DFT results

crystal, space group, case, theory, remark, result, experimental value
Cl8GeHf, P-1, -, HSEsol, -, calculated Eg^dir 5.52 eV; calculated E_gap with SO coupling 5.46 eV; mass per unit volume 2.58 g/cm^3; energy relative to the most stable decomposition products 2 meV per atom, -
BF5Li2, I4_1/amd, -, DFT (r2SCAN), -, mass per unit volume 2.51 g/cm^3; energy relative to the most stable decomposition products 25 meV per atom; atomisation energy per atom 4.86 eV per atom, -
barium titanium tin oxide Ba2TiSnO6, Amm2, -, r²SCAN with independent particles and G0W0's gap, -, high-frequency dielectric constant ε∞ in the independent-particle approximation 4.21; Abbe number (νd) 32.8; polarization anisotropy of the absorption onset 0.25 eV; α(230 nm) 12.66 per μm, -
Hf3SiN4, Pm-3m, -, PET-OMat-S (machine-learned potential), -, lowest q = 0 optical phonon frequency ν_opt (minus sign if imaginary) -421.1 cm⁻¹, -
lithium tungsten fluoride LiWF4, P2/c, -, r²SCAN+U, -, calculated Eg^dir 4.02 eV, -
Al2AsSb, P-4m2, under biaxial strain of +0.75% in the (001) plane, DFT (PBEsol), -, isotropic aggregate VP 5.114 km s⁻¹; polycrystalline transverse sound velocity 2.896 km s⁻¹; Debye temperature (elastic) 323.3 K, -
CaRuO3, Pnma, "(100) surface, 11.1 Å film", DFT (PBEsol), -, average distance from each atom to its closest neighbor 2.010 Å; slab thickness between the outermost nuclei 10.23 Å; closest atom–atom distance 1.843 Å, -
rubidium gold iodide Rb2AuI, P4/mmm, -, DFT (r2SCAN), -, mass per unit volume 5.24 g/cm^3; atomisation energy per atom 2.53 eV per atom, -
argutite (germanium oxide), -, under biaxial strain of -2.4% in the (001) plane, DFT (PBE), without LO-TO splitting, highest optical phonon frequency at Γ 804 cm⁻¹, "unstrained GeO2 (rutile, P42/mnm): highest zone-centre phonon = 870 cm⁻¹ (B2g Raman)"
B2 cobalt monoaluminide, -, uniaxially strained by +2.25% along [110], EAM (force field), -, "E(ε) − E(0) 4.763 meV per atom; uniaxial stress (+ tensile, − compressive) 6.288 GPa", -
Th-Pa-Pt compound Th2PaPt4, I-42d, -, "r²SCAN, from the Fermi surface", -, ⟨ωp⟩ 2.10 eV, -
La-Au-In compound LaAuIn, Pnma, -, DFT (r2SCAN), -, mass per unit volume 9.73 g/cm^3; energy relative to the most stable decomposition products 33 meV per atom; atomisation energy per atom 4.08 eV per atom; total DOS at the Fermi energy 0.77 per eV per atom, -
cubic potassium tantalum oxide, -, under biaxial strain of +2.4% in the (001) plane, DFT (r2SCAN), -, cell volume per atom 13 A^3/atom, "unstrained KTaO3 (Pm-3m): volume = 12.69 Å³/atom (298 K, diffraction)"
potassium thallium copper sulfide KTlCu2S2, P4/nmm, -, DFT (r2SCAN), -, formation enthalpy -0.5 eV per atom, -
rubidium chromium oxide RbCr2O4, P2_1/m, -, DFT (PBE), -, cell volume per atom 14 A^3/atom, -
AsPTe3, C2/m, -, PBE+D3(BJ), -, cell volume per atom 26 A^3/atom, -
InGaN2, P3m1, +2.4% biaxial strain in the (0001) plane, DFT (PBEsol), -, polycrystalline transverse sound velocity 3.294 km s⁻¹; Debye temperature (elastic) 455.6 K, -
Cu3TaTe4, P-43m, -, PET-OMAD-S (machine-learned potential), -, formation enthalpy -0.2 eV per atom, -
Ti-Tc compound TiTc3, Fm-3m, -, DFT (r2SCAN), -, magnetization M 0.0 μB per atom, -
silver cadmium niobium fluoride AgCd2NbF6, R-3, -, "r²SCAN, from the optical spectrum", -, free-carrier plasma energy 4.83 eV, -
Ca-Mg-In compound Ca2Mg2In, I4/mmm, -, "r²SCAN, for the best-conducting or the mean polarisation", -, lowest plasmon excitation energy (polarization-averaged or polarized along the best-conducting direction) 10.45 eV, -
Ti-W compound TiW2, I4/mmm, -, PET-OMAD-S (machine-learned potential), -, lowest q = 0 optical phonon frequency ν_opt (minus sign if imaginary) 163.5 cm⁻¹, -
alpha-hexaboron monoxide, -, uniaxially strained by -1.6% along [1-100], DFT (PBEsol), -, low-frequency dielectric constant 6, -
niobium ruthenium boride Nb2RuB6, P6/mmm, -, DFT (r2SCAN), -, magnetization M 0.0 μB per atom, -